formula  space group  theory  net magnetization [μB per atom]  observed
perovskite YTiO3  Pnma  r2SCAN+U  0.20  saturation moment per atom 0.168 μB (orthorhombic GdFeO3-type perovskite, single crystal, 5 K, SQUID magnetometry)